Simulation summary

27R-SiC (R3m)
functional: r²SCAN
lowest ω_opt(Γ) (< 0 if imaginary): 103.4 cm⁻¹
relative permittivity εr (electronic contribution, averaged over directions): 6.616
zero-frequency electronic refractive index (directional average): 2.572
optical birefringence (extraordinary minus ordinary): 0.046
measured: SiC (6-layer polytype, P63mc): size of the birefringence = 0.043 (at 589 nm, Thibault's sodium-light value); SiC (phase not stated): electronic permittivity = 6.7 (approximate), refractive index = 2.57 (at 2000 nm, 298 K)

InMnY₃S₇ (P6₃)
functional: r²SCAN
mean Bader basin volume V_Bader of Y: 14.8 Å^3
mean Bader basin volume V_Bader of Mn: 11.0 Å^3
mean Bader basin volume V_Bader of In: 16.6 Å^3
mean Bader basin volume V_Bader of S: 26.9 Å^3

CBr₂Se₄ (Pna2₁)
functional: r2SCAN+rVV10
lattice parameter a: 20.82 Å
b: 4.122 Å
unit-cell parameter c: 8.679 Å
ρ: 4.349 g/cm^3
⟨dNN⟩: 2.128 Å
measured: a = 21.169, b = 4.176, c = 8.496 Å (diffraction, on the paper's own axes)

IrPdIn2 (Fm-3m), 193Ir Mössbauer spectrum
functional: r²SCAN
isomer shift (IS) at the Ir site relative to Ir metal: -0.77 mm/s
nuclear quadrupole splitting of Ir: 0.00 mm/s

Ge, pair made of a substitutional P dopant and a substitutional P dopant
functional: HSE06
binding energy (Fermi level at the valence band maximum, > 0 is attractive): -0.68 eV
binding energy (Fermi level in the middle of the gap, > 0 is attractive): -0.51 eV
binding energy (Fermi level at the conduction band minimum, > 0 is attractive): 0.24 eV
binding energy (neutral defects, > 0 is attractive): 0.24 eV

In₄La₃Mg₂(010) slab (C2/m), 5.0 Å thin film
functional: r²SCAN
work function Φ: 3.49 eV

R3̄c GaF₃ (011̄2) covered by Pnma GeS (001)
functional: r2SCAN+rVV10
work of interfacial separation: 0.30 J m-2
smallest cross-interface atomic separation: 2.45 Å
interface dipole barrier: -1.62 eV

ZnNi2AsO6 (P1)
functional: r2SCAN+U and HSE06
remark: signs depend on the cell's orientation
piezoelectric strain coefficient d11: 1.6 pC/N
piezoelectric strain coefficient d12: -0.7 pC/N
piezoelectric strain coefficient d13: -0.6 pC/N
piezoelectric strain coefficient d14: 0.7 pC/N
piezoelectric strain coefficient d15: -23.1 pC/N
piezoelectric strain coefficient d16: 9.7 pC/N

InZn₅Ca₂ (Cmcm)
functional: r²SCAN
real part ε1 of the complex permittivity for 633 nm light: -11
Im(ε) at 633 nm: 15

KPdF4 (Cmcm)
functional: r²SCAN
mh* along a: 0.24 m_e
mh* (∥ c): 0.54 m_e

GaInCu₂Se₄ (I4̄2m)
functional: r²SCAN
atomic volume: 23.1 Å³ per atom

GaAuTe₂ (I4̄2d)
functional: GGA-PBEsol
elastic modulus C44: 27.46 GPa
Poisson's ratio (Hill): 0.336
aggregate compressional wave velocity VP: 3.371 km s⁻¹
polycrystalline transverse sound velocity: 1.675 km s⁻¹
Debye temperature from elastic constants: 181.0 K

hexagonal Mg₃BN₃
functional: PET-OMat-S (machine-learned potential)
atomic volume: 12.7 Å³ per atom
measured: volume = 12.46 Å³/atom (diffraction)

AlTiHf₂C (P4/mmm)
functional: r²SCAN
magnitude of CQ(Ti): 82.7 MHz
highest zero-field quadrupole resonance frequency of the Ti nuclei: 17.7 MHz
main component Vzz of the EFG tensor at Al: -0.56 ×10²¹ V/m²
EFG asymmetry parameter η at the Al site: 0.00
magnitude of CQ(Al): 1.98 MHz
highest zero-field quadrupole resonance frequency of the Al nuclei: 0.594 MHz

SrSi7P10 (P1), Co on Sr's site
functional: HSE06
transition level ε(+2/+1) measured from the VBM: 0.17 eV
transition level ε(+2/+1) measured down from the CBM: 1.19 eV
transition level ε(+1/0) measured from the VBM: 0.26 eV
transition level ε(+1/0) measured down from the CBM: 1.10 eV
transition level ε(0/-1) measured from the VBM: 0.78 eV
transition level ε(0/-1) measured down from the CBM: 0.58 eV

Bi₃Rh₄PS₄ (R3)
functional: r²SCAN
atomic volume: 18.8 Å³ per atom

MnBaO₃ (P6₃mc)
functional: r2SCAN+D4
formation enthalpy: -2.67 eV/atom

scheelite VLuO₄, temp. 600 K
functional: r²SCAN
median mean free path of heat carriers: 14 nm
median speed of heat-carrying phonons: 2.9 km s⁻¹
median τph (heat carriers): 3.6 ps

zinc blende FeN(111) slab, NM calculation
functional: r²SCAN
surface formation energy: 1.57 J m-2

Nb₃F₂ (C2/m), NM calculation
functional: r²SCAN
ρ: 6.95 g/cm^3
cohesive energy of the solid: 5.83 eV/atom
density of states at the Fermi energy: 0.506 per eV per atom

rock-salt KBr (Fm-3m)
functional: PET-OMAD-S (machine-learned potential)
G_VRH: 7.84 GPa
isotropic Young's modulus in the Voigt–Reuss–Hill (VRH) scheme: 20.02 GPa
elastic modulus C11: 34.96 GPa
elastic modulus C12: 4.85 GPa
elastic modulus C44: 4.91 GPa
Poisson's ratio (Hill): 0.276
measured: shear modulus = 7.9 GPa (rock salt, single crystal, 300 K, Hill average of single-crystal constants, ultrasonic pulse), Young's modulus = 27 GPa, C11 = 35 GPa (single crystal, 298 K, adiabatic), C12 = 5.8 GPa (cubic, single crystal, 298 K), C44 = 5.07 GPa (NaCl structure, single crystal, 298 K, adiabatic, ultrasonic), Poisson's ratio = 0.272 (rock salt, 293 K, Hill average of single-crystal constants, resonance)

I4₁/amd In₂S₃ (001) covered by Fm3̄m NaCl (100)
functional: r2SCAN+rVV10
work of interfacial separation: 0.502 J m-2
smallest cross-interface atomic separation: 2.78 Å
interface dipole barrier: -0.781 eV

HgBa₂O₂Br₂ (C2/m), +2.4% uniaxial deformation along [001]
functional: r²SCAN
atomic volume: 26.9 Å³ per atom

MoRh2Zn (P4/mmm)
functional: PET-OMat-S (machine-learned potential)
elastic modulus C44: 128.2 GPa
Poisson's ratio (Hill): 0.289
aggregate compressional wave velocity VP: 5.617 km s⁻¹
polycrystalline transverse sound velocity: 3.058 km s⁻¹
Debye temperature from elastic constants: 418.4 K